{"compound": "Hf2VS4", "space_group": "C2/m, no. 12", "method": "HSE06 hybrid DFT", "calculated VBM–CBM gap [eV]": 0.00}
{"compound": "C3H6KNO5", "space_group": "P21/c", "method": "r²SCAN+rVV10", "n-type DOS effective mass [m0]": 3.6, "NC (300 K) [per cm³]": 1.7e+20, "E_CB2 − E_CB1 [eV]": 0.00, "effective hole mass [m0]": 6.2, "valence band DOS mass [m0]": 15, "effective density of states at the valence band edge at 300 K [per cm³]": 1.5e+21}
{"compound": "NiIn2O4", "space_group": "Imma, no. 74", "method": "DFT (PBEsol)", "ρ [g/cm3]": 6.767, "average distance from each atom to its closest neighbor [Å]": 2.086, "lattice parameter a [Å]": 6.203, "lattice constant b [Å]": 6.348, "c-axis lattice parameter [Å]": 8.782, "In-site bond distance averaged over the first neighbor shell [Å]": 2.130}
{"compound": "amorphous As2Se3", "system": "electrons trapped by the film itself, mean over sites", "method": "r2SCAN meta-GGA", "remark": "the same calculation in HSE06 missed its lab check; a learned potential made the glass", "acceptor ionization energy (0/-) [eV]": 1.03, "(-/2-) double acceptor level above the valence band [eV]": 0.70, "(0/2-) transition level above the valence band [eV]": 0.86}
{"compound": "Rb2Ce2MnSe6", "space_group": "C2/m, no. 12", "method": "r²SCAN+rVV10", "hole effective mass along the b axis [m0]": 10, "hole eff. mass (12° from a) [m0]": 15}
{"compound": "Cs2Pb2Te2Se", "space_group": "C2/m, no. 12", "method": "r²SCAN+rVV10", "Cs 5p orbital occupancy per atom": 6.0, "VBM-referenced center of mass of the occupied Cs 5p partial DOS [eV]": -9.36, "Pb 6s orbital occupancy per atom": 1.9, "VBM-referenced center of mass of the occupied Pb 6s partial DOS [eV]": -8.07, "Pb 6p orbital occupancy per atom": 1.9, "Te 5s orbital occupancy per atom": 1.8}
{"compound": "Mg2VN3", "space_group": "Cmc2_1, no. 36", "system": "temperature: 300", "method": "HSE06 hybrid DFT", "lattice contribution to the thermal conductivity at 300 K, maximum over all directions (Boltzmann transport, HSE06) [W/(m·K)]": 36.60, "isotopically pure mean κL at 300 K (HSE06, BTE) [W/(m·K)]": 34.85, "HSE06-BTE ratio of four-phonon to total scattering for heat-conducting modes at T = 300 K [%]": 3.1, "HSE06 BTE mean free path Λ50 at 50% thermal conductivity accumulation at 300 K [nm]": 86.5, "a-axis lattice thermal conductivity at 300 K (BTE, HSE06) [W/(m·K)]": 29.67, "bb component of the lattice thermal conductivity tensor at 300 K (BTE with HSE06 force constants) [W/(m·K)]": 35.36}
{"compound": "Mo2SSe2Te", "system": "sheet", "method": "r²SCAN+D3(BJ)-ATM", "remark": "doubtful", "IP [eV]": 5.57}
{"compound": "C8H14N4O4S2Zn", "space_group": "C2/c, no. 15", "method": "HSE06 hybrid DFT", "calculated minimum direct band gap [eV]": 3.82, "calculated Eg (with SOC) [eV]": 3.79}
{"compound": "TlGaGeF6", "space_group": "C2, no. 5", "method": "r²SCAN shifted to the HSE06 gap", "direct absorption onset at α = 1 μm⁻¹ [eV]": 5.75, "calculated E_onset − Eg [eV]": 0.12, "direct absorption onset at α = 10 μm⁻¹ [eV]": 5.80, "direct absorption coefficient at 589 nm [per μm]": 0.00, "η_max of an ideal 0.5 μm thick solar cell (direct transitions only) [%]": 0.0}
{"compound": "MnMo6Te6", "space_group": "C2/m", "method": "r²SCAN+rVV10", "electric field gradient Vzz at Mn [×10²¹ V/m²]": -4.83, "EFG asymmetry parameter η at the Mn site": 0.30, "abs(CQ) for Mn [MHz]": 38.5, "Mn NQR frequency ν_NQR (highest line) [MHz]": 11.4}
{"compound": "Mn5Ge3", "space_group": "P6_3/mcm, no. 193", "method": "r2SCAN meta-GGA", "calculated VBM–CBM gap [eV]": 0.00, "experimental value": "band gap 0 eV (metallic, no gap)"}
{"compound": "Ga4AlPAs4", "space_group": "R3m, no. 160", "system": "under biaxial strain of -2.25% in the (0001) plane, other dimensions fixed", "method": "r2SCAN meta-GGA", "lowest zone-center optical phonon frequency (negative if imaginary) [cm⁻¹]": 47.68}
{"compound": "VSbF2", "space_group": "C2/m, no. 12", "method": "r²SCAN+U+rVV10", "electronic density of states at the Fermi level N(EF) [per eV per atom]": 0.22}
{"compound": "SnGeO4", "space_group": "Cmmm", "system": "-2.4% biaxial strain in the (100) plane", "method": "DFT (PBEsol)", "mean atomic volume [Å^3/atom]": 10.4}
{"compound": "KNaSmTaO5", "space_group": "P4/nmm", "method": "HSE06 hybrid DFT", "remark": "4f levels left out", "calculated VBM–CBM gap [eV]": 5.08}
{"compound": "Y2CoIr2Pd", "space_group": "C2/m", "method": "MACE-MPA-0 (machine-learned potential)", "remark": "not the ground state; without LO-TO splitting", "maximum zone-center phonon frequency (no LO-TO splitting) [cm⁻¹]": 216}
{"compound": "GdBiO3", "space_group": "Cm, no. 8", "method": "r²SCAN and HSE06", "single-crystal elastic constant C11 [GPa]": 90.8, "single-crystal elastic constant C12 [GPa]": 29.6, "single-crystal elastic constant C13 [GPa]": 42.4, "single-crystal elastic constant C22 [GPa]": 112, "single-crystal elastic constant C23 [GPa]": 49.2, "single-crystal elastic constant C33 [GPa]": 123}
{"compound": "Sc8RhGa2", "space_group": "C2/m, no. 12", "method": "r2SCAN meta-GGA", "electric field gradient Vzz at Rh [×10²¹ V/m²]": 7.95, "EFG asymmetry parameter η at the Rh site": 0.71, "electric field gradient Vzz at Ga [×10²¹ V/m²]": -2.98, "EFG asymmetry parameter η at the Ga site": 0.85, "abs(CQ) for Ga [MHz]": 12.3, "Ga NQR frequency ν_NQR (highest line) [MHz]": 6.85}
{"compound": "TaFeIrZn", "space_group": "F-43m, no. 216", "method": "r2SCAN meta-GGA", "real part ε1 of the complex permittivity for 633 nm light": 8.1, "imaginary part of the relative permittivity at 633 nm": 17}
{"compound": "Al2BiSb", "space_group": "I-42d, no. 122", "method": "r²SCAN+rVV10 and r²SCAN", "max. longitudinal piezo coefficient e [C/m²]": 0.17, "largest longitudinal piezoelectric charge coefficient [pC/N]": 2.3, "largest shear piezoelectric strain coefficient [pC/N]": 4.0, "magnitude of the hydrostatic piezoelectric coefficient dh [pC/N]": 0.0, "maximum longitudinal g coefficient [mV m/N]": 19.2, "max. thickness-mode k² [%]": 0.2}
{"compound": "Sr2Ge2S5", "space_group": "P21/c", "method": "r2SCAN meta-GGA", "single-crystal elastic constant C44 [GPa]": 24.7, "single-crystal elastic constant C55 [GPa]": 28.7, "single-crystal elastic constant C66 [GPa]": 18.2, "single-crystal elastic constant C15 [GPa]": -0.8, "single-crystal elastic constant C25 [GPa]": -0.5, "single-crystal elastic constant C35 [GPa]": 4.5}
{"compound": "BaYIn2(110) surface", "space_group": "P4/mmm, no. 123", "system": "8.3-Å-thick slab", "method": "HSE06 hybrid DFT", "work function Φ [eV]": 3.08}
{"compound": "nickel diselenide", "space_group": "P-3m1, no. 164", "system": "two-dimensional crystal, 5 layers thick", "method": "rVV10", "electronic density of states near the Fermi level (within about 0.2 eV) [states/eV per atom]": 0.490}